Compound; Symmetry; observed; Functional; Volume [Å³/atom]
Nb6Sr3Si4O26; Cm, No. 8; -; r2SCAN; 13.8
AgTl2I3; R-3, No. 148; volume = 34.87 Å³/atom (diffraction); r²SCAN+rVV10; 34.4
columbite titania; -; TiO2 (P42/mnm): volume = 10.39 Å³/atom (diffraction); PBEsol; 10.2
ZnRh2Co; Fm-3m, No. 225; -; r2SCAN; 13.2